formula	symmetry	method	remark	E_f [eV per atom]	measured
MnMg2PN4	Fmm2, orthorhombic	r2SCAN	-	-0.86	-
PbO	P4/nmm	r2SCAN	-	-1.25	formation enthalpy -217.3 kJ/mol (litharge, 298 K)
Sn2InRu	Cmcm, orthorhombic	r2SCAN	-	-0.10	-
monoclinic Li2ZrO3	C2/c	PET-OMATPES (a learned potential that was trained on r²SCAN), at its own relaxed structure and not DFT's	-	-2.98	formation enthalpy -1762 kJ/mol (298 K, Kubaschewski's thermochemical tables)
CuK2Rb3AsP	R3m, rhombohedral	GAM	-	-0.07	-
PdLu	Cmcm, orthorhombic	HSE06	-	-1.07	-
Ga2CrS4	P-3m1, trigonal	TM	doubtful: it includes the strain energy of another functional's geometry	-0.67	-
6H-perovskite Ru2LaBa3O9	-	r2SCAN	-	-2.45	-
Sn2V6YGe4	P6/mmm, hexagonal	r2SCAN	-	-0.39	-
Ag3Si	Pmm2	HSE06	-	0.21	-
RhPd4Pt15	P4/mmm	r2SCAN	-	-0.03	-
Ga3AlIn2Te5Se	Cm, monoclinic	rev-vdW-DF2	-	-0.35	-